| Compound | Symmetry | System | Method | Remark | Result | observed |
|---|---|---|---|---|---|---|
| HfGeO4 | I41/a | - | HSE06 | - | clamped-ion dielectric permittivity ε(∞) 4.12; refraction index 2.03; optical birefringence 0.053; reflectivity below the band gap 0.116; electronic polarizability 7.55 Å³ per formula unit | - |
| ThRuAl | Pnma, #62 | - | r2SCAN | - | Fermi-level density of states 0.49 per eV per atom | - |
| SrLi4Ge3 | P4/mmm, #123 | - | MS-PBEl | - | heat of formation -0.28 eV per atom | - |
| B-Ta2O5 | - | Si interstitial, defect formation energy minimized over growth conditions | r2SCAN with HSE06 band edges | further charges may be stable | energy of defect formation with the Fermi level at the gap centre -3.74 eV | - |
| Y5RuAu4 | P4/mmm | - | r2SCAN | - | elastic stiffness C11 151 GPa; elastic stiffness C12 70.9 GPa; elastic stiffness C13 75.5 GPa; elastic stiffness C33 146 GPa; elastic stiffness C44 35.8 GPa; elastic stiffness C66 34.1 GPa | - |
| MnPt2Ni9 | P-3m1, #164 | - | LDA (VWN) | - | net spin moment 0.77 μ_B/atom | - |
| Na2Cd3Si3O10 | C2/c, #15 | - | r2SCAN | - | splitting of the top two valence bands 0.00 eV | - |
| CaPd2Zn2 | I4/mmm, #139 | - | LDA (VWN) | - | calculated bandgap energy 0.00 eV | - |
| Y3Mg3RhGa2 | P-62m, #189 | - | r2SCAN | metallic, and in good metals electrons carry most of the heat | B/G 1.81; longitudinal sound velocity vL 4.97 km s⁻¹; transverse acoustic velocity 2.80 km s⁻¹; Debye-averaged speed of sound 3.11 km s⁻¹; θD 331 K; amorphous limit of the lattice thermal conductivity 0.75 W/(m K) | - |
| Sr3Si5 | P31m, #157 | neutral Si vacancy defect (3-fold site), 48 atoms/cell | r2SCAN+SOC | - | D(E) averaged from about 0.4 eV below to about 0.4 eV above EF 0.322 states/eV per atom | - |
| Ba2TiMoO6 | Fm-3m, #225 | - | r2SCAN | - | density 6.56 g/cc; signed distance to the hull of all other phases (positive above) 5 meV per atom; cohesive energy per atom 6.16 eV per atom; Fermi-level density of states 0.25 per eV per atom | - |
| AgSbS2 | Cm, #8 | - | HSE06 | - | cell volume per atom 23.5 Å³/atom | AgSbS2 (C2/c): volume = 23.17 Å³/atom (diffraction) |
| V2P2O7 | C2/m | - | r2SCAN+U | - | minimum P–O interatomic distance 1.52 Å; minimum V–O interatomic distance 2.11 Å | - |
| BaSb | P-6m2, #187 | - | r2SCAN | - | a 5.459 Å; c-axis lattice parameter 6.779 Å; density 4.918 g/cc; mean nearest-neighbor separation 3.282 Å | - |
| Rh5Ir2Zn | I4/mmm, #139 | - | r2SCAN | - | Rh 4d partial density of states at the Fermi level per eV per Rh atom 1.05; Ir 5d partial density of states at the Fermi level per eV per Ir atom 1.27; Zn 3d partial density of states at the Fermi level per eV per Zn atom 0.033 | - |
| Ca3HfZr2As6 | C2/m | - | r2SCAN | - | mean Bader effective charge QB of Ca 1.41 e; mean Bader effective charge QB of Hf 1.89 e; mean Bader effective charge QB of Zr 1.84 e; mean Bader effective charge QB of As -1.64 e | - |
| B2 TiCo | Pm-3m | - | r2SCAN+DMFT at 600 K with a fixed double counting | - | DMFT luminous transmittance of a 10 nm thick metallic film 15 %; PM-phase bandgap Eg in the DMFT calculation of optical spectra 0.0 eV; R(5000 nm) from DMFT 94 %; DMFT solar absorptance of a flat surface 42.8 % | band gap = 0 eV (a metal, no gap) |
| Sr2LuIrO6 | P21/c | - | r2SCAN | may be too low, without LO-TO splitting | max. phonon frequency 775 cm⁻¹ | - |
| YSc2AlN4 | R-3m, #166 | - | r2SCAN+D3(BJ)-ATM | without LO-TO splitting | ω_max(Γ) 691 cm⁻¹ | - |
| EuIn2 | Imma | - | PBEsol | doubtful | D(E) averaged from about 0.4 eV below to about 0.4 eV above EF 2.120 states/eV per atom | - |
| Pd3SnTe | Pmc21 | - | r2SCAN | - | intraband plasma frequency 3.46 eV; rms Fermi velocity ⟨v_F²⟩^(1/2) 4.58 ×10⁵ m/s; figure of merit ρ0λ 19.9 ×10⁻¹⁶ Ω m²; lowest free-carrier plasma energy 2.94 eV; maximum plasma frequency 4.00 eV; product of bulk resistivity and mean free path (ρ0λ) along the optimal axis 15.3 ×10⁻¹⁶ Ω m² | - |
| NaCdAsO4 | I-4 | - | SevenNet-l3i5 (machine-learned potential) | - | heat of formation -1.38 eV per atom | - |
| FeCoAl2 | P4/mmm, #123 | - | r2SCAN | - | ρ × λ (worst axis) 13.2 ×10⁻¹⁶ Ω m²; spin polarization of the current -18 % | - |
| Rh5Zn2GaB2 | P4/mbm, #127 | - | r2SCAN | - | ρ × λ (worst axis) 29.7 ×10⁻¹⁶ Ω m² | - |
| Rb4CaBr6 | R-3c | - | r2SCAN+rVV10 | - | distance to the convex hull 0.0 meV per atom; cohesive energy per atom 3.41 eV per atom; density 3.56 g/cc | - |
| MgInCrS4 | Imma, #74 | - | r2SCAN shifted to the HSE06 gap | - | RI at 589 nm (along a) 2.72; n (E ∥ b, λ = 589 nm) 2.63; refractive index along the c axis at 589 nm 2.66 | - |
| NaAlGe | P4/nmm, #129 | - | optB88-vdW | - | a 4.181 Å; c-axis lattice parameter 7.356 Å | a = 4.164, c = 7.427 Å (diffraction) |
| C8H12Cl6N6O2Sn | P-1, #2 | - | r2SCAN+rVV10 | - | cell volume per atom 12.1 Å³/atom | volume = 12.55 Å³/atom (295 K, diffraction) |
| BaO2 (110)/OsSb2 (010) | - | - | r2SCAN+rVV10 with HSE06 band edges | - | valence-band offset (film minus the substrate) -0.474 eV; conduction-band offset (film minus the substrate) 2.50 eV | - |
| HfCu6Zn5 | Cmmm, #65 | - | r2SCAN | - | electric field gradient (EFG) Vzz at hafnium nuclei -9.42 ×10²¹ V/m²; EFG asymmetry (Hf) 0.42; magnitude of e²qQ/h at the Hf site 768 MHz; maximum hafnium nuclear quadrupole resonance (NQR) frequency 162 MHz | - |
| Cu3AuS2 | P1, #1 | - | r2SCAN + SOC | The undoped crystal's own electrons and holes change the coefficient by 10 μV/K or more up to 10¹⁸ per cm³ at 600 K and up to 10¹⁹ at 900 K, and the second set's often at heavier doping and lower temperature too. Those values, of which some even have their sign reversed, hang on the gap, and on giving electrons and holes the same relaxation time. r2SCAN usually makes a gap too narrow. HSE06 gives these bands a gap of 1.12 eV | undoped electrical conductivity normalised by relaxation time τ (third principal axis, 300 K) 4.2e-05 ×10¹⁸ per Ω m s; undoped electrical conductivity normalised by relaxation time τ (third principal axis, 600 K) 0.017 ×10¹⁸ per Ω m s; undoped electrical conductivity normalised by relaxation time τ (third principal axis, 900 K) 0.18 ×10¹⁸ per Ω m s | - |
| Li2Sr2PuN4 | C2/m, #12 | - | r2SCAN | - | minimum Li–N interatomic distance 1.94 Å; minimum Pu–N interatomic distance 2.11 Å; minimum Sr–N interatomic distance 2.71 Å | - |